At the B3LYP level, FeSi2 [Cmce] shows an a-axis length of 9.938 Å, a lattice constant b of 7.717 Å and a cell parameter along the c axis of 7.822 Å. Experimentally, FeSi2 (Cmce) has a = 9.877, b = 7.814, c = 7.83 Å (beta, orthorhombic, Cmce setting, powder XRD, on the paper's own axes).

At the r²SCAN level, Re on the vanadium site (Re_V) in CV₂ [P-3m1, trigonal] (1 in every 18 substituted) shows an a-axis length of 2.885 Å, a cell parameter along the c axis of 4.494 Å, an average of the 3 shortest interatomic distances from the doping site of 2.058 Å and a volumetric strain based on volume per atom of 0.427 %.

According to r²SCAN, Pb₂SnSTeSe [Cmcm, orthorhombic] has an a-axis length of 6.236 Å, a lattice constant b of 18.56 Å, a cell parameter along the c axis of 6.234 Å, a calculated density of 7.106 g/cc and an average nearest-neighbour interatomic distance of 2.939 Å.

At the r²SCAN level, Mg₂NiGa₃ [Cmcm, orthorhombic] shows an a-axis length of 5.388 Å, a lattice constant b of 8.521 Å, a cell parameter along the c axis of 8.290 Å, a calculated density of 5.523 g/cc, an average nearest-neighbour interatomic distance of 2.600 Å and a shortest interatomic distance d_min of 2.474 Å. Experiment gives it a = 5.415, b = 8.651, c = 8.562 Å (single crystal, single-crystal X-ray diffraction, on the paper's own axes).

At the r²SCAN level, Ir on the Ru site (IrRu) in B20 RuSi (6.25% Ir doping) shows an a-axis length of 4.710 Å, an average of the 13 shortest interatomic distances from the doping site of 2.709 Å and a volumetric strain based on volume per atom of 0.341 %.

At the r²SCAN level, Ru₄CoPtAl₆ [P4/mmm, tetragonal] (ε_biax = +1% in the (001) plane) shows an a-axis length of 3.013 Å, a cell parameter along the c axis of 17.55 Å, a calculated density of 8.547 g/cc, an average nearest-neighbour interatomic distance of 2.561 Å, a smallest first-neighbour distance of platinum of 2.673 Å and a maximum first-shell Pt–neighbour separation r_max of 3.013 Å.

At the r²SCAN level, RhPtZnIn [Pmmm] shows an a-axis length of 3.506 Å, a lattice constant b of 4.161 Å, a cell parameter along the c axis of 4.228 Å, a calculated density of 12.88 g/cc and an average nearest-neighbour interatomic distance of 2.720 Å.

According to rVV10, ErSeBr [Pmmn, orthorhombic] (remark: not the ground state; doubtful) has an a-axis length of 4.151 Å and a cell parameter along the c axis of 7.824 Å.

At the optB86b-vdW level, alpha-quartz GeO₂ shows an a-axis length of 4.953 Å and a cell parameter along the c axis of 5.704 Å. Experiment gives GeO2 (P3121) a = 4.987, c = 5.652 Å (α-quartz type, 299 K).

According to r²SCAN, 21H-SiC [P3m1] (-1.5% biaxial strain in the (0001) plane) has an a-axis length of 3.033 Å, a cell parameter along the c axis of 53.01 Å, a calculated density of 3.312 g/cc, an average nearest-neighbour interatomic distance of 1.864 Å, a smallest first-neighbour distance of carbon of 1.863 Å and a maximum first-shell C–neighbour separation r_max of 1.889 Å. In the lab, unstrained SiC (19H, P3m1) shows a = 3.079, c = 47.85 Å. In the lab, unstrained SiC (phase not stated) shows a density of 3.22 g/cm³ (true density).

According to r²SCAN, In substituting for Ni in Sr3NiIrO6 [R-3c] (1 in 4) has an a-axis length of 9.574 Å, a cell parameter along the c axis of 11.30 Å, an average of the 6 shortest interatomic distances from the doping site of 2.211 Å and a volumetric strain based on volume per atom of 1.356 %.

According to PBEsol, vanadium on the W site in a sheet of WMoS₃Se (1 in every 6 substituted) has an a-axis length of 3.171 Å, a lattice constant b of 5.485 Å, a z_max − z_min of the atomic positions of 3.284 Å, an average of the 6 shortest interatomic distances from the doping site of 2.379 Å and a change in the in-plane area per atom of -0.324 %.